Computed values

When BN [F-43m] is calculated with DFT (PBEsol), the isotropic average of the lattice thermal conductivity tensor at 300 K is 887.7 W/m-K and the κl,avg (300 K, no isotope scattering) is 1866 W/m-K. Experiment gives it a thermal conductivity of 760 W/(m K) (cubic, 300 K).
When cubic Rb2S is calculated with PET-MAD-S 1.6+D3(BJ) (machine-learned potential), the isotropic average of the lattice thermal conductivity tensor at 300 K is 3.473 W/m-K and the κl,avg (300 K, no isotope scattering) is 3.494 W/m-K.
We ran DFT (PBEsol) on zinc blende BP and found that its isotropic average of the lattice thermal conductivity tensor at 300 K is 517.3 W/m-K and its κl,avg (300 K, no isotope scattering) is 579.1 W/m-K. In experiments on it, the thermal conductivity is 4.6 W/(cm K) (zincblende).
When zinc-blende ZnSe [F-43m] (+0.75% biaxial strain in the (001) plane) is calculated with DFT (PBEsol), the isotropic average of the lattice thermal conductivity tensor at 300 K is 18.54 W/m-K, the κL (⊥ c, 300 K) is 18.87 W/m-K, the κL along the c axis at 300 K is 17.88 W/m-K and the κl,avg (300 K, no isotope scattering) is 19.51 W/m-K. In the lab, unstrained ZnSe (F-43m) shows a thermal conductivity of 0.19 W/(cm K) (298 K) and a thermal conductivity of 18 W/(m K) (polycrystal, CVD). In the lab, unstrained ZnSe (cubic, F-43m) shows a thermal conductivity of 18 W/(m K) (single crystal).
We ran PET-OMat-S (machine-learned potential) on zinc-blende AlAs [F-43m] (at 2 GPa) and found that its isotropic average of the lattice thermal conductivity tensor at 300 K is 75.15 W/m-K and its κl,avg (300 K, no isotope scattering) is 75.15 W/m-K. Measurements on AlAs (F-43m) at ambient pressure find a thermal conductivity of 98 W/(m K) (300 K).
We ran DFT (PBEsol) on AlIn3P4 [P-43m] and found that its isotropic average of the lattice thermal conductivity tensor at 300 K is 36.23 W/m-K and its κl,avg (300 K, no isotope scattering) is 36.46 W/m-K.
When MgCdS2 [P-4m2] (+1% biaxial strain in the (001) plane) is calculated with PET-OMAD-S (machine-learned potential), the isotropic average of the lattice thermal conductivity tensor at 300 K is 9.977 W/m-K, the κL (⊥ c, 300 K) is 11.13 W/m-K, the κL along the c axis at 300 K is 7.666 W/m-K and the κl,avg (300 K, no isotope scattering) is 10.26 W/m-K.
When Li2O [Fm-3m] (at 8 GPa) is calculated with PET-OMAD-S (machine-learned potential), the isotropic average of the lattice thermal conductivity tensor at 300 K is 32.87 W/m-K and the κl,avg (300 K, no isotope scattering) is 34.45 W/m-K.
When CdF2 [P42/mnm] is calculated with DFT (PBEsol) (remark: doubtful), the isotropic average of the lattice thermal conductivity tensor at 300 K is 2.981 W/m-K, the κL (⊥ c, 300 K) is 2.748 W/m-K, the κL along the c axis at 300 K is 3.449 W/m-K and the κl,avg (300 K, no isotope scattering) is 2.988 W/m-K. In experiments on CdF2 (Fm-3m), the thermal conductivity is 4.4 W/(m K) (300 K, steady-state longitudinal heat flow) and the thermal conductivity is 4.3 W/(m K) (300 K).
When BeTe [F-43m] (+2.4% biaxial strain in the (110) plane) is calculated with PET-MAD-S 1.6 (machine-learned potential), the isotropic average of the lattice thermal conductivity tensor at 300 K is 53.87 W/m-K and the κl,avg (300 K, no isotope scattering) is 76.02 W/m-K.
When trigonal ordered ZnS0.5Te0.5 [P3m1] is calculated with PET-OMat-S+D3(BJ) (machine-learned potential), the isotropic average of the lattice thermal conductivity tensor at 300 K is 7.247 W/m-K, the κL (⊥ c, 300 K) is 7.784 W/m-K, the κL along the c axis at 300 K is 6.173 W/m-K and the κl,avg (300 K, no isotope scattering) is 7.474 W/m-K.
When orthorhombic Si2N2O [Cmc21] is calculated with PET-MAD-S 1.6 (machine-learned potential), the isotropic average of the lattice thermal conductivity tensor at 300 K is 80.81 W/m-K and the κl,avg (300 K, no isotope scattering) is 82.16 W/m-K.